Task: estimate the r²SCAN result for TiVGaC in P63mc.
Answer: volume 12.6 Å³ per atom

Task: estimate the revTPSS result for NiCo2SiGe in P-6m2.
Answer: volume 11.9 Å³ per atom

Task: estimate the MACE-MPA-0 (machine-learned potential) result for CaZnIn in P-62m.
Answer: volume 24.4 Å³ per atom

Q: What does GGA-PBEsol give for ordered YP0.8Sb0.2 in R-3m?
A: The volume is 23.2 Å³ per atom.

Task: estimate the r²SCAN result for Zn4MnSe5 in P3m1.
Answer: volume 23.2 Å³ per atom

Q: What does GGA-PBEsol give for D022 VPd3 in I4/mmm (remark: not the ground state)?
A: The volume is 14.0 Å³ per atom.
When it is measured, the volume is 14.34 Å³/atom (diffraction).

Task: estimate the HSE result for TiAu4 in I4/m (uniaxial [100] strain of +1.5%).
Answer: volume 16.9 Å³ per atom

Task: estimate the r2SCAN+D3(BJ) result for NbCdCl4 in C2/m.
Answer: volume 25.3 Å³ per atom

Q: What does GGA-PBEsol give for B5Al2As3Sb4 in R3m?
A: The volume is 18.2 Å³ per atom.

Task: estimate the r²SCAN result for Co2Ni2Cu3 in Imm2 (-1.5% uniaxial strain along [001]).
Answer: volume 11.0 Å³ per atom

Q: What does r²SCAN give for Zr3PtB3 in Cmmm?
A: The volume is 13.5 Å³ per atom.

Q: What does r²SCAN give for Cd5HgSe4Te2 in P3m1 (+3% uniaxial strain along [11-20])?
A: The volume is 31.3 Å³ per atom.

Task: estimate the r²SCAN result for Cr3Fe2Si2 in R3m.
Answer: volume 11.2 Å³ per atom

Q: What does r²SCAN give for ordered Ge0.5Si0.5SSe in C2?
A: The volume is 25.3 Å³ per atom.

Task: estimate the PET-OMat-S (machine-learned potential) result for Bi2OTe2 in Cmc21.
Answer: volume 30.0 Å³ per atom

Task: estimate the r2SCAN+rVV10 result for Hg2ReF6 in P-31m.
Answer: volume 16.3 Å³ per atom

Task: estimate the r²SCAN result for Y7ScPd40Sn8 in I4/mmm.
Answer: volume 17.9 Å³ per atom

Task: estimate the GGA-PBEsol result for InSiP in R3m.
Answer: volume 23.4 Å³ per atom

Q: What does r2SCAN+rVV10 give for Co2Sb3As in P21?
A: The volume is 18.6 Å³ per atom.

Q: What does r2SCAN+rVV10 give for AlCl3·6H2O in R-3c?
A: The volume is 10.5 Å³ per atom.
Experiment gives it a volume of 10.92 Å³/atom (diffraction).

Q: What does r2SCAN+rVV10 give for SnO2(N2O4) in P21?
A: The volume is 12.7 Å³ per atom.

Task: estimate the r2SCAN+rVV10 result for C11H9FN2O2 in P-1.
Answer: volume 9.3 Å³ per atom

Q: What does r2SCAN+rVV10 give for SbAs3Se6 in P21/m?
A: The volume is 25.7 Å³ per atom.

Task: estimate the r²SCAN result for a random substitutional alloy of W0.5Nb0.5B in Cmcm.
Answer: volume 10.8 Å³ per atom